Simulation summary

Calculations on TaO in Pm-3m with DFT-PBEsol yield an E_form of -2.07 eV/atom.
Calculations on Mg2Cd3Se5 in I-4m2 with hybrid DFT (HSE06) yield a calculated minimum direct band gap of 2.25 eV, a calculated band gap in the presence of spin-orbit coupling of 2.12 eV and a calculated direct band gap with SOC of 2.12 eV.
Calculations on ZrCl3 in P63/mcm with HSEsol yield a mean atomic volume of 29.6 Å³ per atom. Experimentally, ZrCl3 (C2/m) has a volume of 40.84 Å³/atom (diffraction).
With DFT (r2SCAN), we obtain for Mg2Pt9Sn in P4/mmm a volume-normalised absorption cross-section of a small spherical particle in water over 400–700 nm of 12 μm²/μm³ and a volume-normalised absorption cross-section of a small spherical particle in water over 700–1350 nm of 4.4 μm²/μm³.
Calculations on Ca2Zn2PS2Cl in Imm2 with SevenNet-0 (machine-learned potential) yield a mean atomic volume of 22.6 Å³ per atom.
Calculations on N vacancy in wurtzite AlN in P63mc with DD-RSH-CAM yield a zero-phonon energy for electron capture at a centre of charge +2 of 4.88 eV, a reorganisation energy λ for electron capture by a centre of charge +2 of 1.16 eV, an average phonon energy ⟨ħω⟩ for electron trapping at a defect of charge +2 of 59 meV, a lower bound on the Huang–Rhys factor S for electron capture in charge state +2 of 19.5, a classical barrier height Eb for radiationless electron capture at defect charge +2 of 2.98 eV and a PL band maximum ħω_max for radiative capture of a CBM electron in charge state +2 of 3.72 eV.
With GW (G₀W₀@r²SCAN), we obtain for SiO2 in Ibam a calculated minimum direct band gap of 9.80 eV, a quasi-particle pole strength at the valence band top of 0.82 and a quasiparticle renormalization factor Z at the CBM of 0.88. In experiments on SiO2 (P42/mnm), the optical gap is 8.75 eV (single crystal, 290 K, optical absorption threshold).
With hybrid DFT (HSE06), we obtain for C on N's site next to Cd on Ga's site in wurtzite GaN in P63mc (remark: shallow levels aren't counted) a minimum stable defect charge q of -2 e.
With r²SCAN+rVV10, we obtain for 1L-WSe2 on a PtTe electrode an unrelaxed separation energy per unit area of 0.329 J m⁻², an interlayer distance of 3.482 Å, a contact work function of 4.790 eV and a VL shift on addition of the two-dimensional layer of -0.049 eV.
Calculations on Zr2Al3 in Fdd2 with DFT (r2SCAN) (remark: metallic, and in good metals electrons carry most of the heat) yield an electronic heat conductivity λe at 300 K by the Wiedemann–Franz–Lorenz law of 21 W/m-K, a K/G of 1.53, a longitudinal acoustic velocity of 6.77 km s⁻¹, a transverse speed of sound of 4.00 km s⁻¹, a mean acoustic wave velocity of 4.44 km s⁻¹, a Debye temp. of 498 K and a minimum lattice thermal conductivity κ_min of 1.2 W/m-K.
With DFT (r2SCAN), we obtain for Y3Mg4Pt4 in Immm an electric field gradient Vzz at Mg of -0.95 ×10²¹ V/m², an EFG asymmetry parameter η at the Mg site of 0.29, a magnitude of CQ(Mg) of 4.57 MHz and a Mg NQR frequency ν_NQR (highest line) of 1.35 MHz.
With DFT (r2SCAN), we obtain for LiGeBO4 in I-4 (for T = 300 K) a median mean free path Λ of thermal energy carriers of 72 nm, a median group velocity vg of the heat carriers of 3.8 km s⁻¹ and a median relaxation time τ of the heat carriers of 17 ps.